Compound & Space group & Theory & Average volume per atom [Å³ per atom] & measured \\
\hline
AlAs2Ga & #115 & PET-OMat-S (machine-learned potential) & 23.7 & - \\
Heusler Ga2LiRh & - & rSCAN & 13.5 & volume 13.55 Å³/atom (diffraction) \\
AgCuS3Zr & #51 & HSE06 & 20.1 & - \\
B2 ScCd & Pm-3m & LDA & 20.4 & - \\